Calculated properties

Within r²SCAN+U shifted to the HSE06 gap, LiTiO2 [Fddd, #70] is found to have a refractive index for 589 nm light polarised parallel to the a-axis of 2.53, a refractive index n along [010] at λ = 589 nm of 2.64 and a refractive index n_c at 589 nm of 2.32.

Within r²SCAN+U, AgCuFeF6 [C2/c, #15] is found to have a specific heat at constant volume at 298 K of 0.568 kJ/(kg K).

the BaZr0.5Ti0.5O3/potassium niobate heterojunction, coherently strained to (001)-oriented BaZr0.5Ti0.5O3 was studied in a dielectric-dependent hybrid + SOC, where its band offset VBM(first layer) − VBM(second layer) equals -0.334 eV, its theoretical band gap of the first layer equals 4.082 eV and its theoretical band gap of the second layer equals 2.696 eV.

P-type carriers in BaMg2O3 [Immm, #71] was studied in HSE06 + SOC, where its peak thermoelectric power factor per relaxation time at room temperature for a thermopower magnitude of 100 μV/K or more equals 5.6 ×10¹⁰ W/(m K² s).

Within PBE, TiMn2 [P63/mmc, #194] is found to have a formation energy of -0.3 eV per atom. In experiments on it, the formation enthalpy is -86.75 kJ/mol (298 K, drop calorimetry).

EuReN3 [C2/c] was studied in r2SCAN, where its maximum spin moment within an atomic sphere equals 6.57 μB.

Within r²SCAN+D4, BTe [R-3m] is found to have a formation energy of 0.1 eV per atom.

Pt on the Zn site (Pt_{Zn}) in ZnPtF6 [R-3, #148] was studied in r²SCAN with HSE06 band edges (remark: further charges may be stable), where its number of unpaired spins in charge state +2 equals 0.00, its number of unpaired spins in charge state +1 equals 1 and its number of unpaired spins in charge state 0 equals 2.

La2Pd3Sb [P63/mmc, #194] was studied in r2SCAN, where its N(E_F) with SOC equals 0.26 per eV per atom.

SnPbSi2O8 [Cmm2] was studied in r2SCAN, where its minimum optical phonon frequency ω_min at the Γ point (imaginary modes negative) equals 108.0 cm-1.

FeF5 [I41md, #109] was studied in r²SCAN+U, where its magnetic moment per atom equals 0.0 μB per atom.

Ba4Ru3TaO12 [R-3m, #166] was studied in r²SCAN shifted to the HSE06 gap, where its theoretical absorption edge offset above E_g equals 0.02 eV, its absorption threshold for vertical transitions at α = 10 μm⁻¹ equals 1.66 eV, its optical absorption coefficient for vertical transitions at a wavelength of 589 nm equals 19 per μm and its photovoltaic efficiency limit of a 0.5 μm film from direct optical transitions equals 29.8 %.

Within r²SCAN+rVV10, Li2C2N8·2H2O [P-1, #2] (at 300 K) is found to have a median phonon group velocity (heat-carrying modes) of 3.4 km s⁻¹.

cubic SrTiO3 was studied in optB86b-vdW, where its orientation-averaged shear modulus G equals 117 GPa, its isotropic Young's modulus equals 288 GPa, its aggregate Poisson's ratio equals 0.235, its stiffness matrix element C11 equals 340 GPa, its stiffness matrix element C12 equals 102 GPa and its stiffness matrix element C13 equals 102 GPa. As measured, SrTiO3 (Pm-3m) has a shear modulus of 117 GPa (cubic perovskite), a Young's modulus of 285 GPa, a Poisson's ratio of 0.226 (perovskite, 298 K, Hill average of single-crystal elastic constants, ultrasonic pulse), a C11 of 315.6 GPa (single crystal, 300 K) and a C12 of 102.7 GPa (single crystal, 300 K).

Li3SbS4 [Pmn21] was studied in an optimally tuned hybrid (PBE-based), where its tuned amount of Fock exchange in the short range equals 34.8 % and its position variance ⟨r²⟩ − ⟨r⟩² of the tuning Wannier function equals 3.59 Å².

Within r2SCAN, largely disordered BeZn/a-HfO2, with 7 O/nm² at the interface (remark: a learned potential made the glass) is found to have a vacuum work function of the electrode cleaved from the insulator of 4.749 eV.

Cu3Te2 [P4mm, #99] was studied in HSE06, where its formation energy equals -0.1 eV per atom.

Within r2SCAN, ZnMoO4 [P2/c] is found to have an elastic tensor component C44 of 40.1 GPa, an elastic tensor component C55 of 69.4 GPa, an elastic tensor component C66 of 13.0 GPa, an elastic tensor component C15 of 14.5 GPa, an elastic tensor component C25 of 12.2 GPa and an elastic tensor component C35 of 6.9 GPa.

Within r²SCAN+U+rVV10, CsYMnI6 [P312, #149] is found to have a magnetic moment per atom of 0.6 μB per atom.

Within HSE06, electrons in DyNiSb [F-43m] is found to have a Seebeck coefficient (1e+18 cm⁻³ doping, 900 K) of 34 μV K⁻¹, a Seebeck coefficient (1e+19 cm⁻³ doping, 900 K) of -136 μV K⁻¹, a Seebeck coefficient (1e+20 cm⁻³ doping, 900 K) of -296 μV K⁻¹ and a Seebeck coefficient (1e+21 cm⁻³ doping, 900 K) of -125 μV K⁻¹.

Within r²SCAN+rVV10, AgBiO2 [P21/m, #11] (at 600 K) is found to have a third-order force as a percentage of the second-order force for classical thermal displacements of 26, a percentage of the inverse lifetime of heat-carrying phonons due to four-phonon collisions of 19 and a percentage contribution of tunneling to thermal conductivity of 17.

Within r2SCAN, Eu4MgSe2Te3 [R3m, #160] (remark: without LO-TO splitting) is found to have a maximum zone-center phonon frequency (no LO-TO splitting) of 217 cm-1.

Within r²SCAN+rVV10, the ScNi2(100) (Fd-3m)/gallium phosphate (10-12) (P3121) interface, lattice match 3 is found to have a shortest film–substrate distance of 2.05 Å and an interface dipole barrier of -2.35 eV.

MoCu2 [I4/mmm] was studied in PBEsol, where its incompressibility equals 205 GPa.